DFT results

DFT (r2SCAN) gives Nb2Fe3Ir (P63/mmc) a per-atom electron population of the occupied Nb(4d) states of 4.3, a centre of gravity of the occupied Nb 4d states with respect to the Fermi energy of -2.43 eV, a per-atom electron population of the occupied Fe(3d) states of 6.7, a centre of gravity of the occupied Fe 3d states with respect to the Fermi energy of -2.98 eV, a per-atom electron population of the occupied Ir(5d) states of 7.9 and a centre of gravity of the occupied Ir 5d states with respect to the Fermi energy of -3.93 eV.

r2SCAN+rVV10 gives amorphous Al69Si31 oxynitride with 32% N (remark: a learned potential made the glass) a high-frequency relative permittivity (ε∞) of 3.20 and an ε_static of 8.90.

DFT (PBEsol) gives Sr2LaFe3O9 (P-3m1) (+0.5% biaxial strain in the (0001) plane) a DOS near EF (about ±0.4 eV) of 0.328 states/eV per atom, a spin polarization P close to the Fermi level of -50.32 %, a largest on-site spin moment of 2.703 μB, a strain energy Es of 0.503 meV per atom and a ⟨σ∥⟩ (tension positive) of 1.758 GPa. As measured, unstrained Sr2LaFe3O9 (P-3c1) has an ordered moment of 2.53 μB (for Fe, 5 K, neutron powder diffraction).

DFT (r2SCAN) predicts that the PbGe2O6 (11-21) surface (P-31m) has a surface energy σ of 1.40 J/m².

HSE12s gives ordered Sr0.25Ca1.75Ni (P1) ((100) in-plane biaxial strain of +4.5%) a DOS near EF (about ±0.4 eV) of 0.611 states/eV per atom.

TM predicts that KRuO3 (R-3) has a DOS near EF (about ±0.4 eV) of 0.384 states/eV per atom.

r2SCAN+D3 predicts that ZrGeTe4 (Cmc21) has a computed Eg of 0.48 eV. Experiment gives it an optical gap of 0.5 eV (roughly, an indirect gap, at room temperature, from a Tauc plot, on bulk flakes).

r2SCAN+rVV10 and r2SCAN gives 3R-MoSe2 (R3m) a mean polar LO phonon energy of 37 meV.